formula & space group & system & functional & remark & result & experiment \\
\hline
YAg & Pm-3m & - & BEEF-vdW & - & formation enthalpy -0.33 eV atom⁻¹ & formation enthalpy -53.6 kJ/mol \\
La$_{6}$SbPO$_{6}$ & Cm & - & HSE06 & - & computed energy gap 1.29 eV & - \\
AgNa$_{2}$Sb & Cmcm & n-type carriers & HSE06 + SOC & - & S at carrier concentration 1e+18 cm⁻³ and T = 300 K -459 uV/K; S at carrier concentration 1e+19 cm⁻³ and T = 300 K -271 uV/K; S at carrier concentration 1e+20 cm⁻³ and T = 300 K -109 uV/K; S at carrier concentration 1e+21 cm⁻³ and T = 300 K -28 uV/K & - \\
La3Al9Ge2 & Immm & - & r2SCAN & - & mean atomic volume 21.1 Å3/atom & - \\
GdAsO4 & P21/c & - & r2SCAN & - & bulk elastic modulus 120 GPa & - \\
Ga$_{4}$N$_{2}$AsSb & P3m1 & - & LDA & - & DOS within ~0.2 eV of E$_{F}$ 0.205 states/eV per atom & - \\
Sn$_{2}$Ni$_{4}$La & I4/mcm & - & r2SCAN & - & mean Bader charge on lanthanum atoms 1.41 e; mean Bader charge on nickel atoms -0.39 e; mean Bader charge on tin atoms 0.07 e & - \\
PuNBr & P4/nmm & - & r2SCAN+rVV10 & - & m(Pu) 3.71 μ_B; m(Br) -0.03 μ_B & - \\
GaInTe$_{3}$ & Cc & hole-type charge carriers & r2SCAN + SOC & The undoped crystal's own electrons and holes change the coefficient by 10 μV/K or more up to 10¹⁸ per cm³ at 900 K, and the second set's often at heavier doping and lower temperature too. Those values hang on the gap, and on giving electrons and holes the same relaxation time. r2SCAN usually makes a gap too narrow. HSE06 gives these bands a gap of 1.18 eV & S at carrier concentration 1e+18 cm⁻³ and T = 300 K 380 uV/K; S at carrier concentration 1e+19 cm⁻³ and T = 300 K 199 uV/K; S at carrier concentration 1e+20 cm⁻³ and T = 300 K 80 uV/K; S at carrier concentration 1e+21 cm⁻³ and T = 300 K 35 uV/K & - \\
Zn$_{2}$CdSe$_{3}$ & Cc & - & r2SCAN and r2SCAN+rVV10 & - & ε$_{∞}$ 6.47; ionic dielectric constant 3.16; index of refraction 2.54; birefringence Δn 0.015; below-gap reflectance 0.190; electronic dipole polarizability 22.4 Å³ per formula unit & - \\
SnNb3S6 & P6322 & holes & r2SCAN + SOC & The undoped crystal's own electrons and holes change the coefficient by 10 μV/K or more up to 10²¹ per cm³ at 300 K, up to 10²¹ at 600 K and up to 10²¹ at 900 K, and the second set's often at heavier doping and lower temperature too. Those values hang on the overlap, and on giving electrons and holes the same relaxation time. r2SCAN can close a real gap. HSE06 gives these bands no gap & S at carrier concentration 1e+18 cm⁻³ and T = 300 K 14 uV/K; S at carrier concentration 1e+19 cm⁻³ and T = 300 K 14 uV/K; S at carrier concentration 1e+20 cm⁻³ and T = 300 K 14 uV/K; S at carrier concentration 1e+21 cm⁻³ and T = 300 K 11 uV/K & - \\
Ga$_{2}$Rh$_{4}$CrAl & P4/mmm & at 3 GPa & PBEsol & - & a 4.201 angstrom; lattice parameter c 5.948 angstrom; mass density 9.966 g/cm3; ⟨d$_{NN}$⟩ 2.568 angstrom; shortest bond length from Al to its first coordination sphere 2.563 angstrom; longest Al bond length in the first coordination shell 2.563 angstrom & - \\
Y3MgZn8 & R3m & - & r2SCAN & - & formation enthalpy -0.33 eV atom⁻¹ & - \\
spinel Sc$_{2}$ZnS$_{4}$ & - & aluminum-on-zinc substitution & r2SCAN with HSE06 band edges & Its formation energy is below zero at every Fermi level, so either the crystal takes up this defect in bulk, or a competing phase that would limit it isn't listed & E(+/0) - E$_{VBM}$ 1.55 eV; donor ionization energy (+/0) 0.02 eV & - \\
FeCoPd4Ni10 & C2/m & +1% uniaxial strain along [010] & PBEsol & - & DOS within ~0.4 eV of E$_{F}$ 1.287 states/eV per atom; spin polarisation of the electronic states near the Fermi level -52.33 %; maximum site-projected spin moment 2.735 μ_B; E$_{strained}$ − E$_{unstrained}$ 0.797 meV per atom; uniaxial stress (tension positive) 2.148 GPa & - \\
Th$_{2}$MnN$_{3}$ & Immm & - & r2SCAN & - & nearest-neighbour Mn–N distance 1.90 angstrom; nearest-neighbour Th–N distance 2.44 angstrom & - \\